Q: What does r²SCAN give for SrNiPdAs₂ (#139)?
A: The lightness in the CIE L*a*b* color space is 74, the a* is 5, the b* coordinate in CIELAB colour space is 4 and the metric chroma C*ab is 6.

Task: estimate the r²SCAN result for 4H-SiC (+1.5% shear, axes [0001] and [1-100]).
Answer: calculated band gap 2.54 eV
In the lab, unstrained SiC (4H polytype, P63mc) shows a band gap of 3.26 eV.

Q: What does r²SCAN+rVV10 give for Cs(NH₃)OH (#14)?
A: The hull distance is 0.0 meV per atom, the atomisation energy per atom is 3.40 eV/atom and the density is 3.52 g/cm³.

Q: What does r²SCAN+rVV10 give for MgTiO₃(0001) (R-3) on an InP(111)B (F-43m) substrate, lattice match 2?
A: The work of separation per unit area is 1.34 J/m^2, the shortest film–substrate distance is 2.10 angstrom and the interface dipole Δ is -2.48 eV.